Calculated properties

Compound & Symmetry & observed & Theory & Result \\
\hline
MnCu5Al6 & Immm & - & r2SCAN & shear modulus 62.0 GPa; Young's modulus 160 GPa; Poisson ratio 0.29; density 5.72 g/cm³; hydrostatic bulk modulus 129 GPa; universal anisotropy index 2.9 \\
InMoO4 & P-3m1 & - & r2SCAN+U & shear modulus 17.0 GPa; Young's modulus 44.6 GPa; Poisson ratio 0.31; density 4.20 g/cm³; hydrostatic bulk modulus 33.8 GPa; universal anisotropy index 1.0 \\
Ni5Ga4Al & P4/mmm & - & r2SCAN & shear modulus 57.0 GPa; Young's modulus 155 GPa; Poisson ratio 0.36; density 8.38 g/cm³; hydrostatic bulk modulus 178 GPa; universal anisotropy index 3.6 \\
calcite LuBO3 & R-3c & LuBO3 (phase not stated): density 6.9 g/cm³ & r2SCAN & shear modulus 70.4 GPa; Young's modulus 184 GPa; Poisson ratio 0.31; density 6.89 g/cm³; hydrostatic bulk modulus 154 GPa; universal anisotropy index 0.98 \\
Mn5Fe5Si6 & Amm2 & - & r2SCAN & shear modulus 80 GPa \\
Ba$_{2}$AuZnGe$_{2}$ & P$\bar{6}$m2, no. 187 & - & r2SCAN & shear modulus 28.2 GPa; Young's modulus 71.0 GPa; Poisson ratio 0.26; density 6.73 g/cm³; hydrostatic bulk modulus 48.2 GPa; universal anisotropy index 0.08 \\
ZrPd$_{6}$Au & P4/mmm, no. 123 & - & r2SCAN & shear modulus 58.5 GPa; Young's modulus 158 GPa; Poisson ratio 0.35; density 12.2 g/cm³; hydrostatic bulk modulus 179 GPa; universal anisotropy index 1.3 \\
Ba$_{3}$MgSn$_{2}$ & Ibam, no. 72 & - & r2SCAN & shear modulus 12.2 GPa; Young's modulus 31.0 GPa; Poisson ratio 0.27; density 4.60 g/cm³; hydrostatic bulk modulus 21.4 GPa; universal anisotropy index 1.4 \\
BaTa2O3(PO4)2 & R-3m & - & r2SCAN & shear modulus 55.2 GPa; Young's modulus 137 GPa; Poisson ratio 0.24; density 5.20 g/cm³; hydrostatic bulk modulus 80.4 GPa; universal anisotropy index 0.90 \\
Sr$_{2}$Fe(CN)$_{2}$ & Ibam, no. 72 & - & r2SCAN & shear modulus 48.5 GPa; Young's modulus 126 GPa; Poisson ratio 0.30; density 4.70 g/cm³; hydrostatic bulk modulus 98.5 GPa; universal anisotropy index 1.5 \\
Ca$_{5}$AgGa$_{2}$ & I4/mcm, no. 140 & - & r2SCAN & shear modulus 10.2 GPa; Young's modulus 27.6 GPa; Poisson ratio 0.35; density 3.16 g/cm³; hydrostatic bulk modulus 30.6 GPa; universal anisotropy index 6.9 \\
GdMnO$_{3}$ & Pnma, no. 62 & bulk modulus 175 GPa (orthorhombic perovskite, 300 K, synchrotron powder XRD in DAC) & r2SCAN+U & shear modulus 75.2 GPa; Young's modulus 196 GPa; Poisson ratio 0.30; density 7.41 g/cm³; hydrostatic bulk modulus 162 GPa; universal anisotropy index 0.33 \\